Computed values

WCr3 (P4/mmm, no. 123) by DFT-r2SCAN → plasma frequency ωp 3.85 eV, RMS Fermi velocity 6.12 ×10⁵ m/s, interconnect figure of merit ρλ 21.0 ×10⁻¹⁶ Ω m², smallest principal plasma frequency 3.76 eV, maximum plasma frequency 4.03 eV, ρλ product along the best axis 19.7 ×10⁻¹⁶ Ω m²
ZrB2 (0001)/Te2O5 (001) by r2SCAN+rVV10 with HSE06 band edges (remark: this method failed a lab check: a barrier's change between two metals on one substrate) → Schottky barrier to the conduction band 1.16 eV, Schottky barrier to the valence band 2.18 eV
ScZrRuCo (F-43m, no. 216), with the lattice vectors of ScZrRuIr by DFT (LDA) → average DOS within approximately ±0.2 eV of the Fermi level 0.526 states/eV per atom, largest local spin magnetic moment μ_spin 0.000 μ_B
EuAg2 (Imma, no. 74) by DFT-r2SCAN → mean net atomic charge of Eu from Bader analysis 1.29 e, mean net atomic charge of Ag from Bader analysis -0.65 e
Zr2Co3Pt (R-3m, no. 166) by DFT-r2SCAN → CIELAB lightness 81, CIELAB a* (+ red, − green) 1, b* 2, C* value in CIELAB color space 3
V3W5(110) (P4/mmm, no. 123), slab thickness = 8.7 Å by r2SCAN+SOC (remark: doubtful) → average DOS within approximately ±0.2 eV of the Fermi level 0.660 states/eV per atom
Mg2PN3 (Cmc21), +1.5% uniaxial strain along [001] by DFT-HSE06 → calculated band-gap energy 5.12 eV; vs experiment: unstrained Mg2PN3 (Cmc21): band gap 5.3 eV (powder, N K-edge X-ray emission and absorption spectroscopy)
Ba2ZrMoO6 (I4/mmm) by r2SCAN+U → hole effective mass mh* in the (001) plane 4.8 mₑ, hole effective mass along [001] 4.3 mₑ
Al2Ge2O7 (C2/c) by DFT-HSE06 → magnetic moment per atom 0.00 Bohr magnetons per atom
LaCu2GaAl (P4/nmm, no. 129) by DFT-r2SCAN → average Bader volume of La 22.1 Å3, average Bader volume of Cu 20.1 Å3, average Bader volume of Ga 18.1 Å3, average Bader volume of Al 12.5 Å3
HfTi3Bi3 (R-3, no. 148) by DFT-r2SCAN → plasma frequency ωp 1.80 eV, RMS Fermi velocity 2.55 ×10⁵ m/s, interconnect figure of merit ρλ 41.1 ×10⁻¹⁶ Ω m², smallest principal plasma frequency 1.63 eV, maximum plasma frequency 1.89 eV, ρλ product along the best axis 36.1 ×10⁻¹⁶ Ω m²
Cs3Ce2AcSe6 (C2/m, no. 12) by DFT-HSE06 → calculated smallest direct band-gap energy Eg,dir 3.19 eV
gamma-YDS, p-type carriers by r2SCAN + SOC → 600 K Seebeck coefficient when doped to 1e+18 carriers per cubic centimeter 779 μV/K, 600 K Seebeck coefficient when doped to 1e+19 carriers per cubic centimeter 581 μV/K, 600 K Seebeck coefficient when doped to 1e+20 carriers per cubic centimeter 384 μV/K, 600 K Seebeck coefficient when doped to 1e+21 carriers per cubic centimeter 198 μV/K
Ca11(CN2)2N6 (P42/mnm, no. 136) by DFT-HSE06 → ε_inf 4.65, index of refraction (n) 2.16, n_max − n_min 0.113, sub-bandgap reflectance 0.134, high-frequency polarizability α∞ 49.1 Å³ per formula unit
ZrNbC2 (R-3m) by DFT-r2SCAN → mean atomic volume 12.1 A^3/atom
Na2GaPuBr6 (R3, no. 146) by r2SCAN+U → average Bader volume of Na 9.9 Å3, average Bader volume of Ga 25.1 Å3, average Bader volume of Pu 21.8 Å3, average Bader volume of Br 42.7 Å3